compound & symmetry & system & method & remark & result & experiment \\
\hline
Ca4LaO(BO3)3 & Cm & - & GW (G0W0@r²SCAN) & - & computed smallest valence-to-conduction band separation at the same k-point 7.19 eV; Z(VBM) 0.79; Z factor at the conduction band edge 0.86; computed E_g^SOC 7.19 eV; computed minimum direct band gap with spin-orbit coupling 7.19 eV & - \\
Y2Be2SiO7 & C2/c & - & r²SCAN+U ΔSCF, scaled to measurement & in a strongly distorted host & estimated E_abs (Ce³⁺, lowest 4f→5d) 3.56 eV & - \\
AgBr5CuTl2 & Cmc21, no. 36 & - & r²SCAN+U+rVV10 & - & Tl 6s PDOS at E_F (states/eV/Tl atom) 0.37; Tl 6p PDOS at E_F (states/eV/Tl atom) 0.039; Ag 4d PDOS at E_F (states/eV/Ag atom) 0.67; Cu 3d PDOS at E_F (states/eV/Cu atom) 0.50; Br 4p PDOS at E_F (states/eV/Br atom) 0.55 & - \\
CaMg2PBi & P3m1 & (11-20) surface, 8.9 Å film & GGA-PBEsol & - & specific surface energy 0.66 J m-2 & - \\
BCuF5 & P4/n, no. 85 & - & r²SCAN & - & effective mass of holes in the a–b plane 4.8 m₀ & - \\
Cu6Mn5O4Ti13 & R-3m, no. 166 & compare: mixture & DFT-LDA & - & V_LDA 11.70 Å3/atom; LDA formation energy -0.995 eV/atom; largest magnetic moment on any atom from DFT-LDA 0.00 μB & - \\
I4K2O20U3 & P-1, no. 2 & - & r²SCAN & - & atomic volume 16.8 Å3/atom & volume 16.28 Å³/atom (293 K, diffraction) \\
hexagonal Na3As(0001) on cubic CdS(111)A & - & - & r²SCAN+rVV10 & - & W_sep 1.07 J m-2; minimum interfacial distance 2.67 Å; interface dipole potential -2.01 eV & - \\